{"compound": "triclinic C8H9NO", "space_group": "No. 2", "method": "r²SCAN+rVV10", "modulus of the nitrogen nuclear quadrupole coupling e²Qq/h [MHz]": 2.86, "highest NQR transition frequency for N [MHz]": 2.51}
{"compound": "La2Pd3Cu", "space_group": "Pmm2", "method": "DFT-r2SCAN", "shear modulus μ [GPa]": 16.3, "Young's modulus (Y) [GPa]": 45.9, "Poisson ratio": 0.41, "theoretical density [g cm⁻³]": 8.28, "bulk modulus [GPa]": 81.5, "universal anisotropy": 2.2}
{"compound": "Li5TiCl8", "space_group": "Cmmm", "method": "r²SCAN+U", "calculated Eg (direct) [eV]": 1.97}
{"compound": "monoclinic CoGeF4", "space_group": "No. 15", "system": "P = 3 GPa", "method": "DFT-r2SCAN", "largest on-site spin moment [μB]": 2.663}
{"compound": "monoclinic Al2MgSiN4", "space_group": "No. 4", "method": "DFT-r2SCAN", "bulk elastic modulus [GPa]": 197}
{"compound": "triclinic (C8H12N2)(C2H2O4)", "space_group": "No. 2", "method": "DFT-HSE06", "calculated Eg [eV]": 4.3}
{"compound": "tetragonal OsNiTi2Sb2", "space_group": "No. 122", "method": "DFT-r2SCAN", "Ni–Sb nearest-neighbor distance [Å]": 2.57, "Ti–Os nearest-neighbor distance [Å]": 2.60}
{"compound": "rhombohedral Re2Ba6ON6", "space_group": "No. 148", "method": "DFT-r2SCAN", "remark": "without LO-TO splitting", "highest optical phonon frequency at Γ [1/cm]": 909}
{"compound": "rhombohedral PtAg6F12", "space_group": "No. 148", "method": "DFT-r2SCAN", "volume dependence of the magnetic moment, ∂ln m/∂ln V": -0.05, "bulk modulus [GPa]": 63.4}
{"compound": "P21/c La2SiO5(010) on P63/mmc Ru(0001)", "method": "r²SCAN+rVV10", "remark": "an idealized interface; this method failed its lab check", "relaxed-ion inverse interface capacitance [m²/F]": 0.0, "static EOT adder with relaxed ions [Å]": 0.0}
{"compound": "Fm-3m Al(111) on Cmcm SrSn(010)", "method": "r²SCAN+rVV10", "work of separation per unit area [J/m2]": 1.00, "shortest distance across the interface [Å]": 3.08, "junction contact potential [eV]": 2.03}
{"compound": "triclinic Sc3Ge6SbTe12(01-1) surface", "space_group": "No. 2", "method": "r²SCAN+rVV10", "specific surface energy [J/m2]": 0.4}
{"compound": "orthorhombic AlAg4", "space_group": "No. 71", "system": "P = 15 GPa", "method": "AM05", "cell volume per atom [Å^3/atom]": 15}
{"compound": "trigonal CoV2BaO8", "space_group": "No. 147", "method": "DFT-r2SCAN", "magnetization M [μ_B/atom]": 0.4}
{"compound": "monoclinic Ga2CdS4", "space_group": "No. 12", "expt.": "Ga2CdS4 (I-4): volume 22.37 Å³/atom (diffraction)", "method": "DFT-r2SCAN", "cell volume per atom [Å^3/atom]": 23}
{"compound": "orthorhombic CaB2O4 (101)/tetragonal CdZnTe2 (100) [zincblende (110)] stack", "method": "r²SCAN+rVV10", "work of separation per unit area [J/m2]": 0.567, "shortest distance across the interface [Å]": 2.28, "interface dipole [eV]": -0.797}
{"compound": "monoclinic Cs3U2O10As", "space_group": "No. 15", "method": "DFT-r2SCAN", "average Bader charge of Cs [e]": 0.90, "average Bader charge of U [e]": 3.01, "average Bader charge of As [e]": 2.82, "average Bader charge of O [e]": -1.15}
{"compound": "monoclinic HgMgS2", "space_group": "No. 8", "system": "under biaxial strain of -1% in the (001) plane", "method": "DFT-HSE06", "calculated Eg [eV]": 2.1}
{"compound": "LiZnBO3", "space_group": "Cc", "method": "r²SCANh", "formation enthalpy [eV per atom]": -2.3}
{"compound": "tetragonal AlAu4Ag2Sr2", "space_group": "No. 139", "method": "DFT-r2SCAN", "product of resistivity and electron mean free path along the least favourable axis [×10⁻¹⁶ Ω m²]": 15.7}
{"compound": "cubic InLaF6", "space_group": "No. 225", "method": "DFT-HSE06", "calculated Eg [eV]": 8.2}
{"compound": "tetragonal Sn3GaSc2", "space_group": "No. 141", "method": "DFT-r2SCAN", "DOS at the Fermi level [per eV per atom]": 0.44}
{"compound": "cubic IrCaF6", "space_group": "No. 225", "method": "DFT-r2SCAN", "pressure derivative of the band gap [meV/GPa]": -16.3, "calculated hydrostatic deformation potential of the gap (dE_g/dlnV) [eV]": 1.01, "calculated logarithmic volume derivative of the minimum direct bandgap [eV]": 0.99, "volume dependence of the magnetic moment, ∂ln m/∂ln V": 0.03, "bulk modulus [GPa]": 62.1}
{"compound": "tetragonal Ga4W2Ge", "space_group": "No. 127", "method": "r²SCAN+rVV10", "middle principal plasma frequency normalised by the highest": 0.75, "solar absorptance αs (flat surface) [%]": 37, "luminous transmittance in daylight (10 nm film) [%]": 29, "localized surface plasmon resonance quality factor −ε1/ε2 at 1064 nm": 0.47, "reflectivity R(λ = 1064 nm) [%]": 70, "ΔR between polarizations at 1064 nm [points]": 21}
{"compound": "orthorhombic Al5As3Se3", "space_group": "No. 25", "system": "at 600 kelvin", "method": "DFT-r2SCAN", "median speed of the phonons responsible for heat conduction along the hardest heat-flow direction [km/s]": 1.6, "median phonon scattering time for heat-carrying modes in the direction of poorest heat conduction [ps]": 25}
{"compound": "rhombohedral TlRb2NaF6", "space_group": "No. 148", "method": "DFT (LDA)", "cell volume per atom [Å^3/atom]": 16}
{"compound": "cubic Al16Rh7Sc6", "space_group": "No. 225", "method": "DFT-r2SCAN", "per-axis rms displacement of Sc atoms from equilibrium at 0 K [Å]": 0.049, "per-axis rms displacement of Rh atoms from equilibrium at 0 K [Å]": 0.037, "per-axis rms displacement of Al atoms from equilibrium at 0 K [Å]": 0.050}
{"compound": "tetragonal HfLaGe", "space_group": "No. 129", "method": "PET-OMat-S (machine-learned potential)", "lowest zone-center optical phonon frequency (negative if imaginary) [1/cm]": 72.98}
{"compound": "rhombohedral Fe7Sc3B2", "space_group": "No. 166", "method": "DFT-r2SCAN", "shear modulus μ [GPa]": 89.1, "Young's modulus (Y) [GPa]": 222, "Poisson ratio": 0.25, "theoretical density [g cm⁻³]": 5.96, "bulk modulus [GPa]": 146, "universal anisotropy": 0.04}
{"compound": "monoclinic IrRh4Ni5", "space_group": "No. 12", "method": "DFT-r2SCAN", "formation enthalpy [eV per atom]": 0.0}
{"compound": "orthorhombic ZnNa2KH5", "space_group": "No. 71", "method": "TASK", "calculated Eg [eV]": 2.6}
{"compound": "cubic RhCa3O6", "space_group": "No. 225", "method": "DFT-PBEsol", "calculated Eg [eV]": 0.0}